Computed values

Q: What does r²SCAN+rVV10 give for C9H11Cl2NO2 (#12)?
A: The incompressibility is 12 GPa.

Q: What does r²SCAN+U give for BiWO4 (Cmcm)?
A: The incompressibility is 138 GPa.

Q: What does r²SCAN give for Sc4SnN3 (P63/mmc)?
A: The incompressibility is 151 GPa.

Q: What does r²SCAN give for W2AgErO8 (#12)?
A: The incompressibility is 122 GPa.

Q: What does r²SCAN+rVV10 give for stannite CdAg2GeSe4 (#121)?
A: The incompressibility is 55 GPa.

Q: What does r²SCAN give for La3Cu4Zn2 (C2/m)?
A: The incompressibility is 64 GPa.

Task: estimate the PET-OMat-S (machine-learned potential) result for SnBa2Te3 (#164).
Answer: incompressibility 31 GPa

Task: estimate the r²SCAN result for Pt2PdSrO6 (#65).
Answer: incompressibility 195 GPa

Task: estimate the r²SCAN result for Ir4ZrHf3Sb4 (#111).
Answer: incompressibility 154 GPa

Q: What does r²SCAN give for perovskite SnCaO3?
A: The incompressibility is 166 GPa.
Experimentally, it has a bulk modulus of 166 GPa (powder, ultrasonic interferometry).

Task: estimate the r²SCAN result for V4Ni12Cu3Zn (P21/m).
Answer: incompressibility 217 GPa

Q: What does PET-MAD-S 1.6 (machine-learned potential) give for SnNbTiHf (#99)?
A: The incompressibility is 117 GPa.